Simulation summary

1. InHfTaO₆ in P3̄1c: r²SCAN vibrational entropy at 50 K 14.4 J/(mol K), vibrational entropy at 100 K 46.8 J/(mol K), vibrational entropy at 200 K 117.0 J/(mol K), vibrational entropy at 298 K 178.2 J/(mol K), vibrational entropy at 600 K 312.3 J/(mol K), vibrational entropy at 1000 K 421.2 J/(mol K)
2. Li₂BeF₄ in Fd3̄m: r²SCAN+rVV10, quasi-harmonic to first order, at constant pressure, with the electrons' part, if any constant-pressure heat capacity Cp at room temperature computed with the r2SCAN functional 134.4 J/(mol K); vs measured: Li2BeF4 (R-3): heat capacity = 134.7 J/(mol K) (300 K)
3. CoTiTeO₆ in P3̄1c: r²SCAN+U vibrational entropy at 50 K 8.1 J/(mol K), vibrational entropy at 100 K 33.3 J/(mol K), vibrational entropy at 200 K 95.4 J/(mol K), vibrational entropy at 298 K 153.0 J/(mol K), vibrational entropy at 600 K 284.4 J/(mol K), vibrational entropy at 1000 K 392.4 J/(mol K)
4. Yb₃AuIn₃Ge₂ in P6̄2m: r²SCAN energy above hull (E_hull) 0.0 meV atom⁻¹, E_coh per atom 3.43 eV per atom, density of states at the Fermi energy 0.39 per eV per atom, bare Sommerfeld coefficient 8.19 mJ/(mol K²), density 9.75 g cm⁻³, ΔEf with SOC -0.721 eV per atom
5. amorphous Co75Si15Nb10: r²SCAN (remark: a learned potential made the glass; some cells are partly ordered) vibrational entropy at room temperature 3.46 k_B per atom, ZPVE 38.9 meV atom⁻¹
6. 1T-NbS2 in P-3m1: PBEsol+DMFT electronic specific heat coefficient Cel/T 5.190 mJ/(mol K²); vs measured: NbS2 (P63/mmc): Sommerfeld coefficient = 18.39 mJ/(mol K²) (below 10 K, from the heat capacity, on a polycrystal)
7. NbCo₄Ag in F4̄3m: r²SCAN energy above hull (E_hull) 114 meV atom⁻¹, E_coh per atom 4.63 eV per atom, density of states at the Fermi energy 1.00 per eV per atom, bare Sommerfeld coefficient 14.22 mJ/(mol K²), density 9.40 g cm⁻³
8. YAlB₄ in Pbam: r²SCAN energy above hull (E_hull) 13 meV atom⁻¹, E_coh per atom 5.95 eV per atom, density of states at the Fermi energy 0.12 per eV per atom, bare Sommerfeld coefficient 1.68 mJ/(mol K²), density 4.32 g cm⁻³
9. CrTa₄NbB₆ in P2/m: PBEsol+DMFT electronic specific heat coefficient Cel/T 9.50 mJ/(mol K²)
10. Na₂Pa₂PuSe₆ in C2/m: r²SCAN+rVV10 energy above hull (E_hull) 58 meV atom⁻¹, E_coh per atom 4.88 eV per atom, density of states at the Fermi energy 0.37 per eV per atom, bare Sommerfeld coefficient 9.7 mJ/(mol K²), density 6.48 g cm⁻³, ΔEf with SOC -1.602 eV per atom
11. La2Pt3Sn5 in Cmc21: r²SCAN energy above hull (E_hull) 30 meV atom⁻¹, E_coh per atom 4.99 eV per atom, density of states at the Fermi energy 0.23 per eV per atom, bare Sommerfeld coefficient 5.5 mJ/(mol K²), density 10.49 g cm⁻³, ΔEf with SOC -0.857 eV per atom
12. Mn₃Rh in I4/mmm: r²SCAN energy above hull (E_hull) 8 meV atom⁻¹, E_coh per atom 4.10 eV per atom, density of states at the Fermi energy 0.43 per eV per atom, bare Sommerfeld coefficient 4.12 mJ/(mol K²), density 7.90 g cm⁻³
13. CaPtP in I4₁md: r²SCAN energy above hull (E_hull) 16 meV atom⁻¹, E_coh per atom 4.99 eV per atom, density of states at the Fermi energy 0.31 per eV per atom, bare Sommerfeld coefficient 2.16 mJ/(mol K²), density 7.55 g cm⁻³, ΔEf with SOC -1.255 eV per atom
14. Sm₃MnAlS₇ in P6₃: r²SCAN isochoric molar heat capacity at 50 K 72 J/(mol K), isochoric molar heat capacity at 100 K 163 J/(mol K), isochoric molar heat capacity at 200 K 245 J/(mol K), isochoric molar heat capacity at 298 K 271 J/(mol K), isochoric molar heat capacity at 600 K 292 J/(mol K), isochoric molar heat capacity at 1000 K 296 J/(mol K)
15. TiVFeCo in F-43m, +1.6% biaxial strain in the (001) plane: PBEsol+DMFT electronic specific heat coefficient Cel/T 34.124 mJ/(mol K²)
16. NiTe2 in Pa-3: r²SCAN energy above hull (E_hull) 63 meV atom⁻¹, E_coh per atom 3.23 eV per atom, density of states at the Fermi energy 0.16 per eV per atom, bare Sommerfeld coefficient 1.14 mJ/(mol K²), density 7.70 g cm⁻³, ΔEf with SOC -0.156 eV per atom; vs measured: NiTe2 (P-3m1): Sommerfeld coefficient = 5.7 mJ/(mol K²) (at low temperatures, from the heat capacity, on a single crystal), formation enthalpy = -21 kcal/mol (298 K); NiTe2 (melonite, P-3m1): density = 7.73 g/cm³ (calculated from X-ray cell)
17. amorphous Hf73Y27 oxide: r²SCAN+rVV10 (remark: a learned potential made the glass) vibrational entropy at room temperature 2.50 k_B per atom, ZPVE 65.2 meV atom⁻¹
18. Zr₂NiSi in Pmma: PBEsol+DMFT electronic specific heat coefficient Cel/T 8.300 mJ/(mol K²)
19. K₃Cu₂Cl₆ in Immm: r²SCAN+U+rVV10 energy above hull (E_hull) 17 meV atom⁻¹, density of states at the Fermi energy 0.09 per eV per atom, bare Sommerfeld coefficient 2.4 mJ/(mol K²), density 2.79 g cm⁻³
20. VRuP in Pnma: r²SCAN energy above hull (E_hull) 0.0 meV atom⁻¹, E_coh per atom 5.58 eV per atom, density of states at the Fermi energy 0.27 per eV per atom, bare Sommerfeld coefficient 1.89 mJ/(mol K²), density 7.65 g cm⁻³
21. YCo₄B in P6/mmm: r²SCAN vibrational entropy at 50 K 9.0 J/(mol K), vibrational entropy at 100 K 42.0 J/(mol K), vibrational entropy at 200 K 108.0 J/(mol K), vibrational entropy at 298 K 157.2 J/(mol K), vibrational entropy at 600 K 254.4 J/(mol K), vibrational entropy at 1000 K 329.4 J/(mol K)
22. HgCdSeS in R3m: r²SCAN, harmonic ω_upper/ω_lower of the lowest phonon gap (r2SCAN, 1 if none) 1.05, r2SCAN ZPE 24.6 meV atom⁻¹, vibrational contribution to the entropy at 298 K using the r²SCAN functional 178.0 J/(mol K)
23. Fe₄CoNi in C2/m: r²SCAN energy above hull (E_hull) 29 meV atom⁻¹, E_coh per atom 4.77 eV per atom, density of states at the Fermi energy 0.73 per eV per atom, bare Sommerfeld coefficient 10.32 mJ/(mol K²), density 8.16 g cm⁻³
24. Cs₂TlCu₂Cl₆ in C2/m: r²SCAN+U+rVV10 energy above hull (E_hull) 57 meV atom⁻¹, density of states at the Fermi energy 0.26 per eV per atom, bare Sommerfeld coefficient 6.7 mJ/(mol K²), density 4.15 g cm⁻³, ΔEf with SOC -1.344 eV per atom